compound & space group & case & experimental value & functional & remark & V/N [Å3/atom] \\
\hline
orthorhombic SrLaAl3O7 & Cmm2 & - & - & r2SCAN & - & 13.6 \\
Mo3W3Si2 & R32 & 1 + 1 superlattice & - & r2SCAN & - & 14.7 \\
tetragonal Ta5Nb4Rh & P4/mmm & - & - & r2SCAN & - & 17.6 \\
LaLu3S4F4 & Imm2 & - & - & SevenNet-0 (machine-learned potential) & - & 16.9 \\
monoclinic La3Mg7Cu4 & C2/m & - & - & r2SCAN & - & 22.5 \\
ceria (CeO2) & Fm-3m & uniaxial [001] strain of -0.75% & unstrained CeO2 (Fm-3m): volume = 13.19 Å³/atom (295 K, diffraction) & SOGGA & - & 12.9 \\
Al3P2As & C222 & at 4.5 GPa & - & GFN1-xTB (tight binding) & - & 20.3 \\
cubic Ca3P2 & Ia-3 & - & - & r²SCAN+rVV10 & - & 29.8 \\
rhombohedral Na2CdSnBr6 & R3 & - & - & r²SCAN+rVV10 & - & 30.0 \\
orthorhombic BaSrHfS4 & Cmmm & (001)-plane biaxial strain: -0.5% & - & PBEsol & - & 25.7 \\
orthorhombic MnFe5Co6 & Cmmm & - & - & SevenNet-0 (machine-learned potential) & doubtful: it relaxed to a cell whose proportions differ from the given one's by over 8% & 10.9 \\
cubic Ba2SrTeO6 & Fm-3m & - & - & r2SCAN & - & 15.9 \\
triclinic C8H21NO4S & P-1 & - & volume = 8.43 Å³/atom (295 K, diffraction) & r²SCAN+rVV10 & - & 7.9 \\
orthorhombic La4Cu4As3P & Imm2 & under an applied pressure of 6 GPa & - & r2SCAN & - & 19.9 \\
rhombohedral Cu2SnBr6 & R-3 & under an applied pressure of 4 GPa & - & PET-MAD-S 1.6+D3(BJ) (machine-learned potential) & - & 23.2 \\
Ca3Ni4Mn(SO4)8 & C2/m & - & - & r²SCAN+U & - & 11.9 \\
Bi8S9 & R-3m & - & - & r²SCAN+rVV10 & - & 27.2 \\
Rh2CuAl8 & C2/m & - & - & r2SCAN & - & 14.9 \\
tetragonal Mg2Co2Sn & P4/mbm & - & - & SevenNet-l3i5 (machine-learned potential) & - & 16.4 \\
orthorhombic Nb5Ge4 & Pnma & - & - & PBEsol & - & 16.4 \\
Ni2S & C2/c & - & - & r2SCAN & - & 12.6 \\
orthorhombic ordered SrIn0.75Ga0.25 & Pmm2 & - & - & r2SCAN & - & 34.3 \\
hexagonal TiAuAl & P6_3/mmc & - & - & r2SCAN & - & 16.4 \\
rhombohedral ZrTe2 & R-3m & - & - & r²SCAN+D3(BJ) & - & 31.4 \\
Cd2GeBr6 & P-31m & - & - & r²SCAN+rVV10 & - & 28.9 \\
orthorhombic Mg5NiAg2 & Pbam & - & - & r2SCAN & - & 17.8 \\